r²SCAN+rVV10 with HSE06 band edges run on I41/a SrZnF4(112)/I4/mmm Ba2ZrS4(110) heterojunction finished: valence band offset ΔE_v (positive if lower in Ba2ZrS4) = -4.34 eV, conduction band offset ΔE_c (positive if lower in Ba2ZrS4) = 1.95 eV
HSE06 run on ZrNbSe3Te (#6), biaxially strained by -1.5% in the (001) plane finished: calculated bandgap = 0.00 eV
HSE06 run on Ba2Pr2Co4O11 (#10) (remark: 4f levels left out) finished: calculated bandgap = 0.00 eV
r2SCAN run on MgHfZnIn (#47) finished: ρλ along the worst axis = 18.4 ×10⁻¹⁶ Ω m²
PBEsol run on L10 MgIn finished: lowest optical phonon frequency at Γ (imaginary shown as negative) = 136.2 cm^-1
r2SCAN run on YRh4Ga6 (#187) finished: avg. Bader vol. (Y) = 15.7 Å³, avg. Bader vol. (Rh) = 19.5 Å³, avg. Bader vol. (Ga) = 13.9 Å³
r2SCAN run on sodium scandium pyrophosphate (#14) finished: cell volume per atom = 12.8 Å³ per atom; vs measured: volume 13.09 Å³/atom (293 K, diffraction)
r2SCAN run on Na3Li9Ag6BiSb5 (P-4m2) finished: formation energy = -0.46 eV per atom